At the r2SCAN level, In₂CdGeO₆ in R-3, rhombohedral shows a lowest optical phonon at the zone centre (negative if imaginary) of 95.86 cm⁻¹, a mean linear thermal expansion coefficient at 300 K of 4.547 10⁻⁶/K, a mean Grüneisen parameter at 300 K of 0.762, a heat capacity at constant pressure at 300 K of 195.7 J/(mol K) and an entropy at 298.15 K of 205.9 J/(mol K).
According to PET-OMAD-S (machine-learned potential), MoZrN₂ in P-6m2, hexagonal has a lowest optical phonon at the zone centre (negative if imaginary) of 150.0 cm⁻¹, a mean linear thermal expansion coefficient at 300 K of 7.135 10⁻⁶/K, a thermal expansion coefficient across the c axis at 300 K of 14.57 10⁻⁶/K, a thermal expansion coefficient along the c axis at 300 K of -7.731 10⁻⁶/K, a mean Grüneisen parameter at 300 K of 1.938 and a heat capacity at constant pressure at 300 K of 79.56 J/(mol K).
At the r2SCAN level, α-Zr₂N₂S shows a lowest optical phonon at the zone centre (negative if imaginary) of 163.4 cm⁻¹, a mean linear thermal expansion coefficient at 300 K of 6.832 10⁻⁶/K, a thermal expansion coefficient across the c axis at 300 K of 5.627 10⁻⁶/K, a thermal expansion coefficient along the c axis at 300 K of 9.241 10⁻⁶/K, a mean Grüneisen parameter at 300 K of 1.556 and a heat capacity at constant pressure at 300 K of 98.20 J/(mol K).
At the PET-OMAD-S (machine-learned potential) level, InCuAuHf in F-43m, cubic shows a lowest optical phonon at the zone centre (negative if imaginary) of 100.2 cm⁻¹, a mean linear thermal expansion coefficient at 300 K of 13.96 10⁻⁶/K, a mean Grüneisen parameter at 300 K of 2.399, a heat capacity at constant pressure at 300 K of 100.36 J/(mol K) and an entropy at 298.15 K of 181.36 J/(mol K).
According to PET-OMAD-S (machine-learned potential), B₂AsP in P-4m2, tetragonal has a lowest optical phonon at the zone centre (negative if imaginary) of 229.8 cm⁻¹, a mean linear thermal expansion coefficient at 300 K of 3.279 10⁻⁶/K, a thermal expansion coefficient across the c axis at 300 K of 3.102 10⁻⁶/K, a thermal expansion coefficient along the c axis at 300 K of 3.633 10⁻⁶/K, a mean Grüneisen parameter at 300 K of 0.659 and a heat capacity at constant pressure at 300 K of 65.44 J/(mol K).
At the PET-OMAD-S (machine-learned potential) level, Sn₂BeMgAs₄ in I-4, tetragonal shows a lowest optical phonon at the zone centre (negative if imaginary) of 63.11 cm⁻¹, a mean linear thermal expansion coefficient at 300 K of 4.517 10⁻⁶/K, a mean Grüneisen parameter at 300 K of 0.491, a heat capacity at constant pressure at 300 K of 181.52 J/(mol K) and an entropy at 298.15 K of 263.84 J/(mol K).
According to PBEsol, alpha-SnS in Pnma, orthorhombic (P = 3 GPa) has a lowest optical phonon at the zone centre (negative if imaginary) of 36.31 cm⁻¹, a mean linear thermal expansion coefficient at 300 K of 10.69 10⁻⁶/K, a mean Grüneisen parameter at 300 K of 0.986, a heat capacity at constant pressure at 300 K of 47.78 J/(mol K) and an entropy at 298.15 K of 75.08 J/(mol K). When SnS (Pnma) at ambient pressure is measured, the heat capacity is 49.3 J/(mol K) (298 K) and the standard entropy is 77 J/(mol K) (298.15 K, evaluated compilation). When SnS (α, Pnma) at ambient pressure is measured, the linear thermal expansion coefficient is 14.1 10⁻⁶/K (300 K, average over axes).
At the r2SCAN level, BeCd2S2Se in Imm2 shows a lowest optical phonon at the zone centre (negative if imaginary) of 45.33 cm⁻¹, a mean linear thermal expansion coefficient at 300 K of 5.182 10⁻⁶/K, a mean Grüneisen parameter at 300 K of 0.617, a heat capacity at constant pressure at 300 K of 134.76 J/(mol K) and an entropy at 298.15 K of 192.42 J/(mol K).
At the PET-OMAD-S (machine-learned potential) level, Al₅InN₆ in R3, rhombohedral shows a lowest optical phonon at the zone centre (negative if imaginary) of 155.1 cm⁻¹, a mean linear thermal expansion coefficient at 300 K of 3.345 10⁻⁶/K, a mean Grüneisen parameter at 300 K of 0.767, a heat capacity at constant pressure at 300 K of 195.1 J/(mol K) and an entropy at 298.15 K of 150.4 J/(mol K).
At the PBEsol level, LaAg2Al3 in P6/mmm shows a lowest optical phonon at the zone centre (negative if imaginary) of 94.61 cm⁻¹, a mean linear thermal expansion coefficient at 300 K of 13.86 10⁻⁶/K, a thermal expansion coefficient across the c axis at 300 K of 15.11 10⁻⁶/K, a thermal expansion coefficient along the c axis at 300 K of 11.35 10⁻⁶/K, a mean Grüneisen parameter at 300 K of 1.900 and a heat capacity at constant pressure at 300 K of 144.60 J/(mol K).
At the PBEsol level, PtTiSi in Pnma, orthorhombic shows a lowest optical phonon at the zone centre (negative if imaginary) of 78.58 cm⁻¹, a mean linear thermal expansion coefficient at 300 K of 7.562 10⁻⁶/K, a mean Grüneisen parameter at 300 K of 1.850, a heat capacity at constant pressure at 300 K of 67.02 J/(mol K) and an entropy at 298.15 K of 80.07 J/(mol K).
According to PET-OMAD-S (machine-learned potential), Nb₂CaO₆ in C2/m, monoclinic has a lowest optical phonon at the zone centre (negative if imaginary) of 137.8 cm⁻¹, a mean linear thermal expansion coefficient at 300 K of 7.516 10⁻⁶/K, a mean Grüneisen parameter at 300 K of 0.907, a heat capacity at constant pressure at 300 K of 173.34 J/(mol K) and an entropy at 298.15 K of 180.45 J/(mol K). In experiments on Nb2CaO6 (Pbcn), the heat capacity is 171.8 J/(mol K) (298.15 K) and the standard entropy is 167.3 J/(mol K) (298.15 K, low-temperature heat capacity).
According to PBEsol, TaHfBa₂O₆ in Fm-3m, cubic has a lowest optical phonon at the zone centre (negative if imaginary) of 109.4 cm⁻¹, a mean linear thermal expansion coefficient at 300 K of 6.222 10⁻⁶/K, a mean Grüneisen parameter at 300 K of 1.393, a heat capacity at constant pressure at 300 K of 208.6 J/(mol K) and an entropy at 298.15 K of 241.9 J/(mol K).
At the PBEsol level, orthorhombic PbBr₂ (P = 4 GPa) shows a lowest optical phonon at the zone centre (negative if imaginary) of 28.91 cm⁻¹, a mean linear thermal expansion coefficient at 300 K of 16.51 10⁻⁶/K, a mean Grüneisen parameter at 300 K of 1.613, a heat capacity at constant pressure at 300 K of 75.15 J/(mol K) and an entropy at 298.15 K of 144.30 J/(mol K). Measurements on PbBr2 (Pnma) at ambient pressure find a heat capacity of 80.12 J/(mol K) (298 K) and a standard entropy of 161.5 J/(mol K) (298.15 K, evaluated compilation).
At the r2SCAN level, PdPtSi in F-43m shows a lowest optical phonon at the zone centre (negative if imaginary) of 179.0 cm⁻¹, a mean linear thermal expansion coefficient at 300 K of 8.771 10⁻⁶/K, a mean Grüneisen parameter at 300 K of 2.142, a heat capacity at constant pressure at 300 K of 70.59 J/(mol K) and an entropy at 298.15 K of 94.56 J/(mol K).
According to PET-OMAD-S (machine-learned potential), HfTaAl2 in Cmmm has a lowest optical phonon at the zone centre (negative if imaginary) of 62.96 cm⁻¹, a mean linear thermal expansion coefficient at 300 K of 8.781 10⁻⁶/K, a mean Grüneisen parameter at 300 K of 1.560, a heat capacity at constant pressure at 300 K of 92.84 J/(mol K) and an entropy at 298.15 K of 122.00 J/(mol K).
According to PBEsol, AlW in P4/nmm, tetragonal has a lowest optical phonon at the zone centre (negative if imaginary) of 151.1 cm⁻¹, a mean linear thermal expansion coefficient at 300 K of 6.864 10⁻⁶/K, a mean Grüneisen parameter at 300 K of 1.621, a heat capacity at constant pressure at 300 K of 46.22 J/(mol K) and an entropy at 298.15 K of 55.26 J/(mol K).
At the PET-OMAD-S (machine-learned potential) level, AuCaSrP in F-43m, cubic shows a lowest optical phonon at the zone centre (negative if imaginary) of 80.35 cm⁻¹, a mean linear thermal expansion coefficient at 300 K of 17.89 10⁻⁶/K, a mean Grüneisen parameter at 300 K of 1.699, a heat capacity at constant pressure at 300 K of 99.04 J/(mol K) and an entropy at 298.15 K of 168.20 J/(mol K).
According to PBEsol, In₂NAs in P-4m2, tetragonal has a lowest optical phonon at the zone centre (negative if imaginary) of 35.06 cm⁻¹, a mean linear thermal expansion coefficient at 300 K of 4.580 10⁻⁶/K, a mean Grüneisen parameter at 300 K of 0.643, a heat capacity at constant pressure at 300 K of 89.24 J/(mol K) and an entropy at 298.15 K of 128.56 J/(mol K).
At the r2SCAN level, alpha-MgH₂ (P = 1.5 GPa) shows a lowest optical phonon at the zone centre (negative if imaginary) of 201.1 cm⁻¹, a heat capacity at constant pressure at 300 K of 33.81 J/(mol K) and an entropy at 298.15 K of 29.331 J/(mol K). Experiment gives MgH2 (P42/mnm) at ambient pressure a heat capacity of 35.4 J/(mol K) (298.15 K, evaluated compilation) and a standard entropy of 31.1 J/(mol K) (single crystal, 298 K).
At the PET-OMAD-S (machine-learned potential) level, MgCd2S2Se in Imm2 shows a lowest optical phonon at the zone centre (negative if imaginary) of 48.29 cm⁻¹, a mean linear thermal expansion coefficient at 300 K of 3.292 10⁻⁶/K, a mean Grüneisen parameter at 300 K of 0.358, a heat capacity at constant pressure at 300 K of 138.90 J/(mol K) and an entropy at 298.15 K of 215.82 J/(mol K).
At the r2SCAN level, SnCaLa₂O₆ in R-3, rhombohedral shows a lowest optical phonon at the zone centre (negative if imaginary) of 92.57 cm⁻¹, a mean linear thermal expansion coefficient at 300 K of 0.798 10⁻⁶/K, a mean Grüneisen parameter at 300 K of 0.111, a heat capacity at constant pressure at 300 K of 204.3 J/(mol K) and an entropy at 298.15 K of 238.2 J/(mol K).
At the PBEsol level, CuBTe₂ in I-42d, tetragonal shows a lowest optical phonon at the zone centre (negative if imaginary) of 67.69 cm⁻¹, a mean linear thermal expansion coefficient at 300 K of 7.843 10⁻⁶/K, a mean Grüneisen parameter at 300 K of 1.095, a heat capacity at constant pressure at 300 K of 88.04 J/(mol K) and an entropy at 298.15 K of 124.00 J/(mol K).
At the PBEsol level, SrO in P6₃/mmc, hexagonal (initial symmetry P63/mmc) shows a lowest optical phonon at the zone centre (negative if imaginary) of 124.8 cm⁻¹, a mean linear thermal expansion coefficient at 300 K of 10.04 10⁻⁶/K, a thermal expansion coefficient across the c axis at 300 K of 8.131 10⁻⁶/K, a thermal expansion coefficient along the c axis at 300 K of 13.86 10⁻⁶/K, a mean Grüneisen parameter at 300 K of 1.228 and a heat capacity at constant pressure at 300 K of 44.86 J/(mol K). In the lab, SrO (Fm-3m) shows a linear thermal expansion coefficient of 13.9 10⁻⁶/K (293 to 1473 K), a Grüneisen parameter of 1.74 and a heat capacity of 45 J/(mol K) (298.15 K, evaluated compilation). In the lab, SrO (cubic, Fm-3m) shows a linear thermal expansion coefficient of 13.5 10⁻⁶/K (293 to 923 K). In the lab, SrO (rock salt, Fm-3m) shows a linear thermal expansion coefficient of 14.2 10⁻⁶/K.
According to r2SCAN, Cu₃Ge in Pm-3m, cubic has a lowest optical phonon at the zone centre (negative if imaginary) of 139.5 cm⁻¹, a mean linear thermal expansion coefficient at 300 K of 18.48 10⁻⁶/K, a mean Grüneisen parameter at 300 K of 2.450, a heat capacity at constant pressure at 300 K of 100.20 J/(mol K) and an entropy at 298.15 K of 142.60 J/(mol K).
At the PBEsol level, GaPtTa in F-43m, cubic shows a lowest optical phonon at the zone centre (negative if imaginary) of 174.5 cm⁻¹, a mean linear thermal expansion coefficient at 300 K of 5.937 10⁻⁶/K, a mean Grüneisen parameter at 300 K of 1.585, a heat capacity at constant pressure at 300 K of 71.61 J/(mol K), an entropy at 298.15 K of 101.19 J/(mol K) and a birefringence (extraordinary less ordinary index) of 0.000.
At the PET-OMAD-S (machine-learned potential) level, CoGaGe in F-43m shows a lowest optical phonon at the zone centre (negative if imaginary) of 187.2 cm⁻¹, a mean linear thermal expansion coefficient at 300 K of 13.97 10⁻⁶/K, a mean Grüneisen parameter at 300 K of 2.060, a heat capacity at constant pressure at 300 K of 72.42 J/(mol K) and an entropy at 298.15 K of 99.15 J/(mol K).
At the r2SCAN level, TiRu₂Ta in Fm-3m, cubic shows a lowest optical phonon at the zone centre (negative if imaginary) of 165.5 cm⁻¹, a mean linear thermal expansion coefficient at 300 K of 7.096 10⁻⁶/K, a mean Grüneisen parameter at 300 K of 2.021, a heat capacity at constant pressure at 300 K of 97.44 J/(mol K) and an entropy at 298.15 K of 131.12 J/(mol K).
At the r2SCAN level, ordered ScP₀.₂₅Sb₀.₇₅ in Cmmm, orthorhombic shows a lowest optical phonon at the zone centre (negative if imaginary) of 82.93 cm⁻¹, a mean linear thermal expansion coefficient at 300 K of 11.46 10⁻⁶/K, a mean Grüneisen parameter at 300 K of 1.599, a heat capacity at constant pressure at 300 K of 47.90 J/(mol K) and an entropy at 298.15 K of 65.36 J/(mol K).
At the PBEsol level, CdTa₃ in Cmmm, orthorhombic shows a lowest optical phonon at the zone centre (negative if imaginary) of 41.99 cm⁻¹, a mean linear thermal expansion coefficient at 300 K of 8.595 10⁻⁶/K, a mean Grüneisen parameter at 300 K of 1.894, a heat capacity at constant pressure at 300 K of 100.72 J/(mol K) and an entropy at 298.15 K of 162.24 J/(mol K).
At the PET-OMAD-S (machine-learned potential) level, Ru2RhAg in Pmmm shows a lowest optical phonon at the zone centre (negative if imaginary) of 117.2 cm⁻¹, a mean linear thermal expansion coefficient at 300 K of 8.333 10⁻⁶/K, a mean Grüneisen parameter at 300 K of 1.788, a heat capacity at constant pressure at 300 K of 95.68 J/(mol K) and an entropy at 298.15 K of 130.36 J/(mol K).
At the PET-OMAD-S (machine-learned potential) level, anti-NiAs-type NbN shows a lowest optical phonon at the zone centre (negative if imaginary) of 185.5 cm⁻¹, a mean linear thermal expansion coefficient at 300 K of 5.789 10⁻⁶/K, a thermal expansion coefficient across the c axis at 300 K of 8.802 10⁻⁶/K, a thermal expansion coefficient along the c axis at 300 K of -0.237 10⁻⁶/K, a mean Grüneisen parameter at 300 K of 1.721 and a heat capacity at constant pressure at 300 K of 37.70 J/(mol K). Experimentally, NbN (cubic, Fm-3m) has a linear thermal expansion coefficient of 10.1 10⁻⁶/K (293 to 1273 K). Experimentally, NbN (phase not stated) has a linear thermal expansion coefficient of 10.1 10⁻⁶/K (293 to 543 K) and a heat capacity of 38.99 J/(mol K) (298.15 K).